Calculated properties

| Formula | Symmetry | Case | Theory | Volume [Å³/atom] | experimental value |
|---|---|---|---|---|---|
| LiBaF3 | Pm-3m | +2% uniaxial strain along [001] | DFT (LDA) | 12.0 | - |
| HgS | Cmc2_1 | - | Stillinger-Weber (force field) | 25.1 | HgS (F-43m): volume = 25.05 Å³/atom (diffraction) |
| CaBiSbO6 | P312 | - | DFT (r2SCAN) | 14.1 | - |
| Cs3CuF5 | C2/c | - | DFT (r2SCAN) | 23.6 | - |
| ZrO2 | I4/m | - | DFT-PBE | 16.5 | ZrO2 (P21/c): volume = 11.72 Å³/atom (diffraction) |
| SbSF | Pmc2_1 | - | r2SCAN+D4 | 21.5 | - |
| VPd2 | Immm | - | DFT (LDA) | 13.5 | volume = 14.18 Å³/atom (diffraction) |
| Li4TiS4 | I-4 | - | r2SCAN+rVV10 | 19.8 | - |